Calculated properties

CrO6Sc3 (R-3) by B3LYP (remark: without LO-TO splitting) → highest-frequency Γ mode without LO–TO splitting 693 1/cm
S2Sn (R-3m) by r2SCAN+D3(BJ) (remark: without LO-TO splitting) → highest-frequency Γ mode without LO–TO splitting 362 1/cm [experimental value: S2Sn (P-3m1): highest zone-centre phonon 339 cm⁻¹ (single crystal, room-temperature far-infrared reflectivity)]
AlInPSb (R3m), +2.4% uniaxial strain along [1-100] by SOGGA (remark: doubtful: differences from other cells or methods may come from unequal k-meshes, smearings or other settings; without LO-TO splitting) → highest-frequency Γ mode without LO–TO splitting 422 1/cm
AlGaN3Sc (P6_3mc) by r²SCAN (remark: without LO-TO splitting) → highest-frequency Γ mode without LO–TO splitting 790 1/cm